First-principles data

1. Sc2HfIr3Ge3 (Amm2): r²SCAN average volume per atom 16.4 Å^3/atom
2. trigonal Cd3Mg3Se2Te4 (P3m1, no. 156), biaxial ε∥ = +1%, (0001) plane: LDA average volume per atom 31.3 Å^3/atom
3. monoclinic CoF4Sn (P2_1/c, no. 14): r²SCAN+U+rVV10 average volume per atom 13.9 Å^3/atom
4. orthorhombic CN3Ti4 (Cmmm, no. 65): PBEsol average volume per atom 9.4 Å^3/atom
5. orthorhombic Co5Cr3 (Cmmm, no. 65): r²SCAN average volume per atom 11.6 Å^3/atom
6. cubic He (Im-3m, no. 229), P = 1.5 GPa: r²SCAN+rVV10 average volume per atom 10.4 Å^3/atom
7. tetragonal Lu2NbO8V (I-4, no. 82): HSE06 average volume per atom 11.8 Å^3/atom
8. rhombohedral Be2Se2Te5Zn5 (R3m, no. 160): PET-OMat-S (machine-learned potential) average volume per atom 25.9 Å^3/atom
9. Hf3Co6Si2 (Im-3m): r²SCAN average volume per atom 13.3 Å^3/atom
10. tetragonal Be2CdPbSe4 (I-4, no. 82): HISS average volume per atom 23.6 Å^3/atom
11. MnFe5CoGe (P2/m), +3% biaxial strain in the (100) plane: r²SCAN average volume per atom 12.5 Å^3/atom
12. tetragonal FePt2Rh6 (P4_2/mnm, no. 136): r²SCAN average volume per atom 14.0 Å^3/atom
13. triclinic N2Nb2O6TiZr (P-1, no. 2): r²SCAN average volume per atom 10.8 Å^3/atom
14. monoclinic MgNi4Sn5 (C2/m, no. 12): r²SCAN average volume per atom 17.8 Å^3/atom
15. TaNb2MoS8 (Pmm2), +1% uniaxial strain along [100]: GFN1-xTB (tight binding) (remark: doubtful: this method may have relaxed the cell to another structure than the given one) average volume per atom 16.9 Å^3/atom
16. CdBe3S3Te (R3m): PBEsol average volume per atom 18.5 Å^3/atom
17. calcite-type InBO3 (R-3c): r²SCAN average volume per atom 10.5 Å^3/atom [observed: volume = 10.36 Å³/atom (296 K, diffraction)]
18. cubic FeV3 (Fm-3m, no. 225): r²SCAN average volume per atom 12.6 Å^3/atom
19. Ta6W5Co (Immm): r²SCAN average volume per atom 16.4 Å^3/atom
20. Fe15Ge8O36 (P-1): r²SCAN+U average volume per atom 11.2 Å^3/atom
21. orthorhombic Ba3RbSi4 (Pmmn, no. 59): r²SCAN+rVV10 average volume per atom 31.8 Å^3/atom
22. hexagonal Ca2Co3O8 (P6_3mc, no. 186): r²SCAN+U average volume per atom 11.6 Å^3/atom
23. rhombohedral Ag3CrF6 (R-3c, no. 167): PBE0 average volume per atom 15.3 Å^3/atom
24. orthorhombic InN4Sc3 (Imm2, no. 44): GAM average volume per atom 14.2 Å^3/atom